Calculated properties

Hf<sub>3</sub>Ti<sub>2</sub>Al (Cmmm); r²SCAN; electric field gradient V<sub>zz</sub> at Ti: -0.98 ×10²¹ V/m²; electric field gradient asymmetry η at the titanium nucleus: 0.44; Ti quadrupolar coupling constant C<sub>Q</sub> (absolute value): 5.84 MHz; highest zero-field quadrupole resonance frequency of the Ti nuclei: 1.23 MHz; electric field gradient V<sub>zz</sub> at Al: -0.51 ×10²¹ V/m²; electric field gradient asymmetry η at the aluminum nucleus: 0.72
P<sub>2</sub>TeS<sub>6</sub> (R3), missing P atom, 3a site (0, 0, 0), most favorable growth conditions for the defect; r2SCAN+rVV10 with HSE06 band edges; energy of formation for net charge +3 with the electron chemical potential at the VBM: 0.23 eV; energy of formation for net charge +1 with the electron chemical potential at the VBM: 0.24 eV; energy of formation for net charge -3 with the electron chemical potential at the VBM: 4.07 eV
InGa<sub>2</sub>N<sub>3</sub> (Cc); r2SCANh; heat of formation: -0.44 eV per atom
ordered Mg<sub>0.5</sub>Hg<sub>0.5</sub>Se (C2/m); r2SCAN+rVV10; calculated dE_g^dir/d ln V: 0.18 eV; modulus of hydrostatic compression: 24.5 GPa
Bi2Hg3S2Cl8 (C2/m); r2SCAN+rVV10; rms displacement of S along the a axis at 298 K: 0.137 angstrom; square root of the b-axis mean-square displacement of S at 298 K: 0.130 angstrom; root mean square atomic displacement (S, ∥ c, 298 K): 0.141 angstrom; rms displacement of Cl along the a axis at 298 K: 0.163 angstrom; square root of the b-axis mean-square displacement of Cl at 298 K: 0.149 angstrom; root mean square atomic displacement (Cl, ∥ c, 298 K): 0.165 angstrom
TlNbO4 (P2/c); SevenNet-0 (machine-learned potential); heat of formation: -1.80 eV per atom
La<sub>5</sub>Bi<sub>4</sub>S (Immm); r2SCAN+rVV10; electric field gradient V<sub>zz</sub> at S: -1.52 ×10²¹ V/m²; electric field gradient asymmetry η at the sulfur nucleus: 0.55; S quadrupolar coupling constant C<sub>Q</sub> (absolute value): 2.55 MHz; highest zero-field quadrupole resonance frequency of the S nuclei: 1.34 MHz
GaCr(BO<sub>3</sub>)<sub>2</sub>(01-12) surface (R-3), terminated by a half-occupied layer of O, with a half-occupied layer of B<sub>2</sub>O<sub>2</sub>, a half-occupied layer of O and GaCr beneath, from the bulk band edges; HSE06; surface ionization potential (IP): 9.17 eV
VSi (P2<sub>1</sub>3); LDA; V/N: 12.7 Å3/atom
inverse perovskite Sr<sub>3</sub>SbN; GW (G0W0 from r2SCAN); calculated lowest direct bandgap: 1.17 eV; quasiparticle residue at the top of the valence band: 0.72; renormalisation factor Z at the conduction-band minimum: 0.77; calculated electronic band gap E<sub>g</sub> with SOC included: 1.13 eV; calculated E<sub>g</sub>^dir (with SOC): 1.13 eV [observed: band gap 1.15 eV (powder, diffuse reflectance)]
BaCu<sub>2</sub>S<sub>2</sub>(001) surface (I4/mmm), terminated by a half-occupied layer of Ba, with S beneath; r²SCAN (remark: The ionisation energy lies outside the usual range, so it may be wrong); offset of the empty surface band minimum below the bulk CBM: 0.37 eV; average surface stress (f<sub>xx</sub> + f<sub>yy</sub>)/2 (positive in tension): -0.4 N/m
amorphous Si10Te50S40; r2SCAN+rVV10 (remark: a learned potential made the glass; this method failed its lab check; its conductivities tend to be low); κ at 300 K in the Allen-Feldman model: 0.143 W/mK; thermal diffusivity κ/(ρc) at 300 K: 0.118 mm²/s